Measured properties

composition	conventional cell volume (measured) [Å³]
Cu2Sb (tetragonal, P4/nmm, 6 atoms per cell)	97.07
K2CdC4N4 (Fd-3m, Z = 8, diffraction)	2117
KAlH4 (I41/a, Z = 4, diffraction)	375
Ti3Ir (Pm-3n, 8 atoms per cell, polycrystal, 295 K, powder XRD)	125.6
Rb2Pd3Se4 (Fddd, 72 atoms per cell, powder X-ray diffraction)	1906
KBe4B3O9 (P2/c, 34 atoms per cell, 293 K, diffraction)	312.6
LaBrO (P4/nmm, 6 atoms per cell, diffraction)	126.4
La3LuSe6 (Pnnm, 40 atoms per cell, single crystal, 193 K, single-crystal X-ray diffraction)	1067
SrNiF6 (R-3m, hexagonal axes, 24 atoms per cell, diffraction)	288.5
LaPd3 (Pm-3m, Z = 1, diffraction)	75.91
FeAl2 (I4/mmm, Z = 2, powder XRD)	78.04
Co2MnGe (Cu2MnAl type, Fm-3m, 16 atoms per cell)	189.5